Computed values

We ran r²SCAN + SOC on electron carriers in NH4VO2(SO4)·3H2O (P21) (remark: The electrons are so heavy that they may hop rather than move in bands, which the calculation assumes) and found that its thermopower S with 1e+18 carriers/cm³ at 900 K is -801 μV K⁻¹, its thermopower S with 1e+19 carriers/cm³ at 900 K is -603 μV K⁻¹, its thermopower S with 1e+20 carriers/cm³ at 900 K is -404 μV K⁻¹ and its thermopower S with 1e+21 carriers/cm³ at 900 K is -199 μV K⁻¹.

When elpasolite Cs2LiYCl6 (Fm-3m) is calculated with r²SCAN+rVV10, the average partial charge on cesium by Bader partitioning is 0.87 e, the average partial charge on lithium by Bader partitioning is 0.92 e, the average partial charge on yttrium by Bader partitioning is 2.17 e and the average partial charge on chlorine by Bader partitioning is -0.81 e.

When CdZn3S2Se2 (Amm2) is calculated with MACE-MPA-0 (machine-learned potential), the heat of formation is -0.71 eV atom⁻¹.

We ran DFT (r2SCAN) on Ir3Ni2 (C2/m) and found that its lowest zone-center optical phonon frequency (negative if imaginary) is 131.9 cm⁻¹.

When sodium tantalum oxide (R-3) is calculated with BLYP (remark: doubtful: it includes the strain energy of another functional's geometry), the heat of formation is -2.83 eV atom⁻¹. In experiments on NaTaO3 (orthorhombic perovskite, Pnma), the formation enthalpy is -1378 kJ/mol (powder, 298 K, oxide melt solution calorimetry with thermochemical cycle).

When RaIF (P4/nmm) is calculated with hybrid DFT (HSE06), the calculated E_g is 5.20 eV.

When BeCdZn2Se4 (R3m) is calculated with DFT (r2SCAN), the cell volume per atom is 22.8 Å³ per atom.

When PtNiCuRu (Pmmm) is calculated with hybrid DFT (HSE06), the calculated E_g is 0.00 eV.